## orthorhombic Bi$_{2}$AlLiK$_{2}$ [Ibam]
r²SCAN+rVV10 results
volume: 31 Å^3/atom

## trigonal Ni$_{2}$AlCu$_{3}$ [P3m1]
HISS results
remark: doubtful
volume: 12 Å^3/atom

## hexagonal CuAgRb$_{2}$Te$_{2}$ [P-6m2]
r²SCAN results
volume: 33 Å^3/atom

## ZnGaAl3 [P21/m]
r²SCAN results
volume: 16 Å^3/atom

## Ba24BiSc23O60 [Pm]
r²SCAN results
volume: 16 Å^3/atom

## tetragonal Bi$_{4}$AuPd$_{3}$Ba$_{2}$ [P-4m2]
r²SCAN+rVV10 results
volume: 27 Å^3/atom

## Ti8PbGe3 [Imm2], at 2.5 GPa
r²SCAN results
volume: 16 Å^3/atom

## tetragonal Tl$_{2}$CdSiSe$_{4}$ [I-42m]
HSE06 results
volume: 28 Å^3/atom

## tetragonal Cd$_{2}$Pt$_{3}$Fe [P4/mmm]
SOGGA results
volume: 15 Å^3/atom

## monoclinic Rb$_{2}$Si$_{2}$Se$_{5}$ [C2/c], -1.2% biaxial strain in the (001) plane
PBEsol results
volume: 32 Å^3/atom

## tellurobismuthite (bismuth telluride)
PBEsol results
volume: 34 Å^3/atom
expt.: volume 33.87 Å³/atom (diffraction)

## tetragonal GaCo$_{9}$V$_{2}$ [P4/mmm]
r²SCAN results
volume: 11 Å^3/atom

## monoclinic TlAuI$_{4}$ [C2/m]
rVV10 results
volume: 40 Å^3/atom

## monoclinic GaAuCaO$_{4}$ [P2$_{1}$/c]
r²SCAN results
volume: 13 Å^3/atom

## cubic Cu$_{4}$NbIn [F-43m]
HISS results
volume: 14 Å^3/atom

## tetragonal Pd$_{7}$Ir$_{4}$Mn$_{9}$ [P4mm]
r²SCAN results
volume: 14 Å^3/atom

## tetragonal AuRb$_{2}$Br [P4/mmm]
BEEF-vdW results
volume: 39 Å^3/atom

## hexagonal AuAgK$_{2}$S$_{2}$ [P-6m2], P-6m2 order with 50% unlike pairs
PET-OMat-S (machine-learned potential) results
volume: 26 Å^3/atom

## cubic RhFe$_{4}$Cr [F-43m], +0.75% biaxial strain in the (001) plane
SevenNet-0 (machine-learned potential) results
volume: 12 Å^3/atom

## La4Ga2Al4SnGe [Imm2]
MACE-MPA-0 (machine-learned potential) results
volume: 25 Å^3/atom

## InSi6 [R3]
r²SCAN results
volume: 23 Å^3/atom

## anti-CdI2-type CTa$_{2}$
PBEsol results
volume: 14 Å^3/atom
expt.: volume 13.77 Å³/atom (293 K, diffraction)

## rhombohedral Sn$_{2}$Rh$_{3}$Ir$_{3}$ [R-3m], 2 + 2 superlattice
PBEsol results
volume: 15 Å^3/atom

## tetragonal Sn$_{4}$Pd$_{3}$La$_{2}$Ge [P-4m2]
r²SCAN results
volume: 23 Å^3/atom

## Ca3Ga2As4 [Pnnm]
r²SCAN results
volume: 24 Å^3/atom

## monoclinic Fe$_{3}$MnTe$_{4}$ [Cm]
r²SCAN results
volume: 27 Å^3/atom

## cubic Cr$_{2}$V [Fd-3m]
r²SCAN results
volume: 12 Å^3/atom

## tetragonal Pt$_{3}$Hf$_{2}$ [I4/mmm]
PET-OMat-S (machine-learned potential) results
volume: 18 Å^3/atom

## tetragonal Rh$_{2}$Sr$_{2}$GeSi [P4mm], -2% biaxial strain in the (001) plane
r²SCAN results
volume: 25 Å^3/atom

## cubic HgCd$_{3}$Te$_{4}$ [P-43m]
GAM results
volume: 39 Å^3/atom

## monoclinic CoAsO$_{4}$ [P2/m]
r²SCAN+rVV10 results
volume: 10 Å^3/atom

## tetragonal Ni$_{2}$LaP$_{2}$ [P4/nmm]
r²SCAN results
volume: 15 Å^3/atom
expt.: Ni2LaP2 (I4/mmm): volume 15.47 Å³/atom (diffraction)